Calculated properties

Task: estimate the LDA (VWN) result for ZnPt2In (space group Pmm2).
Answer: calculated band gap Eg 0.0 eV

Q: What does DFT-LDA give for Co2AlGa2 (space group P-3m1) (with the lattice vectors of Co2AlSi2)?
A: The calculated band gap Eg is 0.0 eV.

Task: estimate the HSE result for TiAgZnAl (space group Pmmm) (remark: doubtful: it relaxed to a cell whose proportions differ from the given one's by over 8%).
Answer: calculated band gap Eg 0.0 eV

Task: estimate the GAM result for Ni3InAl2(101) surface (space group P4/mmm) (d_slab = 11.1 Å).
Answer: calculated band gap Eg 0.0 eV

Task: estimate the HSE result for PtSnSe3 (space group C2/m).
Answer: calculated band gap Eg 1.6 eV

Q: What does HSE give for strontium hydroxide bromide (Sr(OH)Br) (space group C2/m)?
A: The calculated band gap Eg is 5.8 eV.

Experimentally, unstrained Al4C3 (R-3m) has a band gap of 2.3 eV (single crystal, optical absorption).
Task: estimate the TASK result for rhombohedral Al4C3 (space group R-3m) (+2.4% uniaxial strain along [11-20], other dimensions held).
Answer: calculated band gap Eg 1.8 eV

Q: What does HSEsol give for Rb3Ca2NbO6 (space group C2/m)?
A: The calculated band gap Eg is 5.0 eV.

Q: What does HSE give for a configurationally random alloy of CaAlGa3O7 (space group C2/c)?
A: The calculated band gap Eg is 4.8 eV.

Q: What does HSE give for SrVO3Cl (space group Pnma)?
A: The calculated band gap Eg is 3.4 eV.

Q: What does HSE give for SrPuNi2P2 (space group P-3m1)?
A: The calculated band gap Eg is 0.0 eV.

Q: What does HSE give for GeTi3C3Sn (space group Amm2)?
A: The calculated band gap Eg is 0.0 eV.

Q: What does r²SCAN give for CuPt3O6 (space group Cmmm)?
A: The calculated band gap Eg is 0.0 eV.

Q: What does WC give for Ti2MoNi (space group P4/mmm)?
A: The calculated band gap Eg is 0.0 eV.

In experiments on AgGaSe2 (chalcopyrite, I-42d) at ambient pressure, the band gap is 1.8 eV (298 K).
Q: What does revPBE0 give for chalcopyrite AGSe (space group I-42d) (P = 1 GPa)?
A: The calculated band gap Eg is 2.2 eV.

Task: estimate the HSE result for PbGaBrCl4 (space group C2/m).
Answer: calculated band gap Eg 4.4 eV

Q: What does GGA-PBEsol give for GeB2Se4 (space group I422)?
A: The calculated band gap Eg is 1.0 eV.

Q: What does r²SCAN give for ScHfNi (space group Pnma)?
A: The calculated band gap Eg is 0.0 eV.

When Sn2Nb2O7 (pyrochlore, cubic, Fd-3m) is measured, the band gap is 2.22 eV (powder, UV-vis diffuse reflectance).
Q: What does HLE17 give for Sn2Nb2O7 (space group C2/m)?
A: The calculated band gap Eg is 1.9 eV.

Q: What does HSE give for Dy3GaSe2 (space group Immm) (remark: 4f levels left out)?
A: The calculated band gap Eg is 0.0 eV.

Q: What does HSE06 with spin-orbit coupling give for KZnP (space group P63/mmc)?
A: The calculated band gap Eg is 1.8 eV.

When Zr2Ni (I4/mcm) is measured, the band gap is 0 eV (a metal, no gap).
Q: What does optB86b-vdW give for C16 Zr2Ni?
A: The calculated band gap Eg is 0.0 eV.

Task: estimate the r²SCAN result for KNa2PO3S (space group Cm).
Answer: calculated band gap Eg 4.7 eV

Q: What does HSE give for NaYCo2F8 (space group Cmmm)?
A: The calculated band gap Eg is 5.0 eV.